Simulation summary

Calculations on alpha-Ta₂C (P3̄m1) with r2SCAN yield a volume of 13.8 Å³ per atom. Experiment gives it a volume of 13.77 Å³/atom (293 K, diffraction).
With r2SCAN, we obtain for NaAsF₆ (I4/m) a volume of 15.4 Å³ per atom.
Calculations on Cs₂Pt₃Po₄ (C2/m) with r2SCAN+rVV10 yield a volume of 34.6 Å³ per atom.
Calculations on L12 MgAg₃ (under biaxial strain of -1.6% in the (001) plane) with EAM (force field) yield a volume of 18.1 Å³ per atom. When unstrained MgAg3 (Pm-3m) is measured, the volume is 17.34 Å³/atom (diffraction).
With SevenNet-0 (machine-learned potential), we obtain for KO₃Br (R3m) (under biaxial strain of +1.2% in the (0001) plane) a volume of 18.7 Å³ per atom. Measurements on unstrained KO3Br (R3m) find a volume of 16.95 Å³/atom (diffraction).
Calculations on fcc Ca with PBE+D4 yield a volume of 41.6 Å³ per atom. Experiment gives it a volume of 43.34 Å³/atom (diffraction).
With PBE, we obtain for NiSn₂ (P3̄m1) a volume of 21.7 Å³ per atom.
With PET-OMAD-S (machine-learned potential), we obtain for CsCl-type CsBr (Pm3̄m) a volume of 38.1 Å³ per atom.
Calculations on LaPtIn₄ (Pmma) with r2SCAN yield a volume of 24.2 Å³ per atom.
With PBEsol, we obtain for body-centered tetragonal In (pressurized to 0.5 GPa) a volume of 25.3 Å³ per atom. In experiments on In (I4/mmm) at ambient pressure, the volume is 25.49 Å³/atom (diffraction).
With r2SCAN, we obtain for Re₈In₂P (P4/mmm) a volume of 15.9 Å³ per atom.
Calculations on Sr₂PdO₃ (Immm) with TPSS yield a volume of 15.3 Å³ per atom. Experiment gives it a volume of 15.10 Å³/atom (diffraction).
Calculations on ZrNbSi (P4/nmm) with r2SCAN yield a volume of 18.2 Å³ per atom.
With r2SCAN+rVV10, we obtain for Ba₂ZnCl₆ (I4/mmm) a volume of 25.4 Å³ per atom.
With PBEsol, we obtain for fcc Ir (Fm3̄m) a volume of 14.1 Å³ per atom. Experimentally, it has a volume of 14.15 Å³/atom (diffraction).
Calculations on K₂TlSbTe₄ (I4̄2m) with r2SCAN+rVV10 yield a volume of 36.2 Å³ per atom.
Calculations on Sr₂GaSbO₆ (I4/m) with r2SCAN yield a volume of 12.2 Å³ per atom.
With PBE, we obtain for B11 ZrAg a volume of 20.3 Å³ per atom. Experiment gives it a volume of 19.85 Å³/atom (diffraction).
With r2SCAN, we obtain for NaCl-type CsF (pressurized to 6 GPa) a volume of 23.3 Å³ per atom. Experimentally, CsF (Fm-3m) at ambient pressure has a volume of 27.11 Å³/atom (diffraction).
Calculations on TiMnSb (F-43m) with r2SCAN yield a volume of 19.8 Å³ per atom.
With PBEsol, we obtain for fcc Cu (pressurized to 1.5 GPa) a volume of 11.3 Å³ per atom. Experiment gives Cu (Fm-3m) at ambient pressure a volume of 11.50 Å³/atom (diffraction).
Calculations on CuP₂ (P2₁/c) with r2SCAN yield a volume of 16.0 Å³ per atom. Experiment gives it a volume of 16.14 Å³/atom (diffraction).
With r2SCAN, we obtain for LiCuCl₂ (R3̄m) a volume of 16.6 Å³ per atom.
With PET-OMAD-S (machine-learned potential), we obtain for zinc-blende ZnS (under biaxial strain of -3% in the (001) plane) a volume of 18.7 Å³ per atom. Experimentally, unstrained ZnS (F-43m) has a volume of 19.84 Å³/atom (diffraction).